| formula | space group | case | experiment | method | remark | result |
|---|---|---|---|---|---|---|
| Fe4Rh3Pt2 | C2/m | - | - | DFT (r2SCAN) | - | states at the Fermi level per eV per atom of its element (Fe 3d) 0.60; states at the Fermi level per eV per atom of its element (Rh 4d) 0.49; states at the Fermi level per eV per atom of its element (Pt 5d) 0.27 |
| monoclinic CoV2Hf | P21/m | - | - | DFT (r2SCAN) | - | volume 14.5 Å³/atom |
| Cu3ScO6 | Cmmm | - | - | r²SCAN+U | - | lead of the best altermagnetic order over the best other -11.6 meV per magnetic atom |
| tetragonal RuMn2Cr | P4/mmm | - | - | DFT (r2SCAN) | - | states at the Fermi level per eV per atom of its element (Cr 3d) 0.20; states at the Fermi level per eV per atom of its element (Mn 3d) 0.12; states at the Fermi level per eV per atom of its element (Ru 4d) 0.41 |
| triclinic TiSnSiGeO7 | P1 | - | - | r²SCAN+rVV10 | - | hole mass (harmonic mean over directions) 1.641 m_e |
| LaRh2Ga3 | Cmcm | - | - | DFT (r2SCAN) | - | colour CIELAB (L*) 77; colour CIELAB (a*) -1; colour CIELAB (b*) 10; colour CIELAB (C*) 10 |
| BaSc2Si3O10 | P21/m | Ba on Sc's site | - | DD-RSH-CAM | further charges may be stable | transition level above valence band (0/-1) 2.31 eV; transition level below conduction band (0/-1) 6.47 eV |
| monoclinic Sc6SbAs2S3 | C2/m | - | - | DFT (r2SCAN) | - | mean interband ε2 from 800 to 2500 nm 8.2 |
| Na2InGaF6 | R3 | - | - | DFT (r2SCAN) | - | energy above hull 60 meV/atom; cohesive energy 3.99 eV/atom; density 3.85 g/cm³ |
| orthorhombic PtK2IBr3 | Amm2 | - | - | DFT (PBEsol) | doubtful | static dielectric constant 6.2 |
| hexagonal ZnHf2N | P63/mmc | under 4.5 GPa pressure | - | hybrid DFT (HSE06) | - | lowest optical phonon at the zone centre (negative if imaginary) 49.78 cm⁻¹ |
| (110)-oriented orthorhombic AlLa3O6 surface | Cmc21 | - | - | G0W0 from r²SCAN, with the vacuum from r²SCAN | - | surface ionisation energy by G0W0 at the most stable face 6.09 eV; surface electron affinity by G0W0 at the most stable face -0.77 eV |
| hexagonal Au2Ca | P6/mmm | - | Au2Ca (Imma): volume = 21.88 Å³/atom (diffraction) | DFT (PBEsol) | - | volume 21.7 Å³/atom |
| FrLiCdTe2 | I-4m2 | - | - | r²SCAN+rVV10 | - | field gradient Vzz (Fr) -3.82 ×10²¹ V/m²; field gradient's asymmetry (Fr) 0.00; field gradient Vzz (Li) -0.028 ×10²¹ V/m²; field gradient's asymmetry (Li) 0.00; quadrupole coupling size (Li) 0.027 MHz; highest NQR line (Li) 0.014 MHz |
| AgAlO2 | Pna21 | Sr on Ag's site, in equilibrium with the phases into which the crystal would decompose | - | r²SCAN with HSE06 band edges | - | formation energy with Fermi level in mid gap 0.67 eV |
| HfIr6Al5 | Immm | - | - | DFT (r2SCAN) | - | permittivity at 633 nm (ε1) 3.9; permittivity at 633 nm (ε2) 13 |